formula	space group	case	theory	remark	result	experiment
orthorhombic Ca₂Rh₃	Immm	-	DFT-PBEsol	-	bulk modulus 100 GPa	-
cubic antimony trioxide	-	-	HSE06+D3	-	atomic volume 16.5 A^3/atom	volume = 17.10 Å³/atom (diffraction)
tetragonal potassium hexabromoosmate (K₂OsBr₆)	I4/mmm	-	r²SCAN+rVV10	-	m_n* parallel to the (001) plane 5.2 m0; effective mass of electrons along the crystallographic c axis 2.8 m0	-
NiAs-type TiSe	P63/mmc	Zn substituting for Ti, 1 in 18	DFT-HSE06	-	electronic DOS in a window of about ±0.4 eV centered on the Fermi energy 0.444 states/eV per atom	-
cubic aluminum antimonide	-	-	AFQMC on cohesion (with the RPA's size correction)	-	auxiliary-field QMC cohesive energy E_coh 3.487 eV per atom; correlation fraction of the cohesive energy (E_coh^corr/E_coh) 47 %	cohesive energy = 160 kcal/mol
trigonal BiGaTeO₆	P312	Pb-for-Bi substitution	r²SCAN with HSE06 band edges	-	zero-phonon energy for electron capture at a centre of charge 0 2.58 eV; reorganisation energy λ for electron capture by a centre of charge 0 0.66 eV; mean energy of the phonons coupled to electron capture by a center of charge 0 70 meV; lower-bound Huang-Rhys factor for capture of an electron by the defect with charge 0 9.4; classical barrier height E_b for radiationless electron capture at defect charge 0 1.41 eV; luminescence peak if a centre of charge 0 captures an electron radiatively 1.92 eV	-
monoclinic Mg₂PdZnGa	P2₁/m	-	DFT-r2SCAN	-	DOS at the Fermi level 0.25 per eV per atom	-
orthorhombic Li₄AgNI₂	Immm	-	PET-MAD-S 1.6 (machine-learned potential)	-	E_form -0.86 eV per atom	-
tetragonal La₂IrO₅(101) surface	I4/m	terminated by O over O and La	DFT-r2SCAN	-	local moment on the iridium atoms nearest the surface 1.10 Bohr magnetons	-
monoclinic Cs₃La₂AcS₆	C2/m	-	r²SCAN+rVV10	-	convex hull distance ΔE_hull 4 meV/atom; E_coh 4.95 eV per atom; density 4.59 g/cc; spin-orbit-corrected formation energy per atom -2.191 eV per atom	-
C8H6ClF3N2O4	P-1	-	r²SCAN+rVV10	-	conduction-band effective mass 10.00 m0	-
cubic ordered Mg₀.₂₅Hg₀.₇₅S	P4̄3m	-	PET-MAD-S 1.6 (machine-learned potential)	-	longitudinal sound velocity v_l (polycrystalline) 3.446 km/s; polycrystalline transverse sound velocity 1.506 km/s; Debye temperature (elastic) 172.6 K	-
tetragonal Sc₄Ir₅Zn	P4/mmm	-	DFT-r2SCAN	metallic, and in good metals electrons carry most of the heat	ratio of bulk modulus to shear modulus 2.10; longitudinal speed of sound 4.94 km/s; transverse elastic wave velocity v_t 2.66 km/s; average elastic wave velocity v_m 2.97 km/s; Debye temperature θ_D 352 K; amorphous limit of the lattice thermal conductivity 0.90 W m-1 K-1	-
C11H10Cl2N4OZn	Fdd2	-	r²SCAN+rVV10	-	band-gap shift per unit pressure -13.2 meV/GPa; calculated derivative of the band gap with respect to ln V 0.20 eV; calculated volume deformation potential of the minimum direct band gap 0.17 eV; bulk modulus −V(∂P/∂V) 14.8 GPa	-
trigonal KNa₂H₃	P3̄m1	-	DFT-r2SCAN	-	density of states effective mass for electrons 1.5 m0; effective density of states at the conduction band edge at 300 K 4.6e+19 cm⁻³; energy difference between the first and second conduction bands 1.14 eV; effective hole mass 2.5 m0; hole DOS mass m_dh 16 m0; effective density of states for holes at T = 300 K 1.6e+21 cm⁻³	-
BaCrCoP2	I-4m2	-	DFT-r2SCAN	-	shear modulus of elasticity 43.2 GPa; Young modulus 106 GPa; transverse contraction ratio 0.22; density 5.34 g/cc; bulk modulus −V(∂P/∂V) 63.8 GPa; universal anisotropy index A^U 0.35	-